- Ga3Ir2Ti3 [#189]: PBEsol+DMFT electronic heat capacity coefficient γ 6.480 mJ/(mol K²)
- Co2MnFe3 [#65]: PBEsol+DMFT electronic heat capacity coefficient γ 45.054 mJ/(mol K²)
- Al9AgMoW [#149]: PBEsol+DMFT electronic heat capacity coefficient γ 17.52 mJ/(mol K²)
- CoRh3Ru4 [#6], -0.8% biaxial strain parallel to (001): PBEsol+DMFT electronic heat capacity coefficient γ 32.920 mJ/(mol K²)
- Ti6CoCuRh4 [I4/mmm]: PBEsol+DMFT electronic heat capacity coefficient γ 46.66 mJ/(mol K²)
- Pt10TiZr [#12]: PBEsol+DMFT electronic heat capacity coefficient γ 25.43 mJ/(mol K²)
- PtCo2W(100) slab [#119], 5.5-Å-thick slab: PBEsol+DMFT electronic heat capacity coefficient γ 69.76 mJ/(mol K²)
- V2FePt5 [P-4m2]: PBEsol+DMFT electronic heat capacity coefficient γ 60.552 mJ/(mol K²)
- iron (Fe) [#225]: PBEsol+DMFT electronic heat capacity coefficient γ 7.247 mJ/(mol K²) [experiment: Fe (Im-3m): Sommerfeld coefficient = 4.98 mJ/(mol K²) (low temperature, low-temperature heat capacity)]
- cubic perovskite NbBaO3, +2% biaxial (110) strain at constant perpendicular cell length: PBEsol+DMFT electronic heat capacity coefficient γ 4.960 mJ/(mol K²)
- Rh3YLa2C6 [#5]: PBEsol+DMFT electronic heat capacity coefficient γ 5.53 mJ/(mol K²)
- CuO2F [#20], -3% biaxial (001) strain at constant perpendicular cell length: PBEsol+DMFT electronic heat capacity coefficient γ 2.348 mJ/(mol K²)
- Ga5CoLu [#123]: PBEsol+DMFT electronic heat capacity coefficient γ 4.501 mJ/(mol K²) [experiment: Sommerfeld coefficient = 5.999 mJ/(mol K²) (roughly, on a single crystal)]
- Re2VS4Se2 [P3m1]: PBEsol+DMFT electronic heat capacity coefficient γ 30.906 mJ/(mol K²)
- SnCr7 [#139]: PBEsol+DMFT electronic heat capacity coefficient γ 31.720 mJ/(mol K²)
- CoFe2Ir6Zr3 [#12]: PBEsol+DMFT electronic heat capacity coefficient γ 95.47 mJ/(mol K²)
- AlFe7 [#225]: PBEsol+DMFT electronic heat capacity coefficient γ 192.96 mJ/(mol K²)
- InPtNb [#189]: PBEsol+DMFT electronic heat capacity coefficient γ 7.728 mJ/(mol K²)
- CaCo2Ge2 [I4/mmm]: PBEsol+DMFT electronic heat capacity coefficient γ 6.090 mJ/(mol K²)
- Ru3YB2 [#191]: PBEsol+DMFT electronic heat capacity coefficient γ 9.084 mJ/(mol K²) [experiment: Sommerfeld coefficient = 14.88 mJ/(mol K²) (at a low temperature, from the heat capacity, on a polycrystal)]
- iron dinitride (FeN2) [#58]: PBEsol+DMFT electronic heat capacity coefficient γ 16.011 mJ/(mol K²)
- FeYSi(100) slab [#129], 10.0-Å-thick slab: PBEsol+DMFT electronic heat capacity coefficient γ 21.645 mJ/(mol K²)
- Pd2Nb [#71], uniaxial strain ∥ [100]: +1%: PBEsol+DMFT electronic heat capacity coefficient γ 4.422 mJ/(mol K²)
- L21 AlCo2Ti, +1.2% biaxial strain parallel to (001): PBEsol+DMFT electronic heat capacity coefficient γ 18.532 mJ/(mol K²)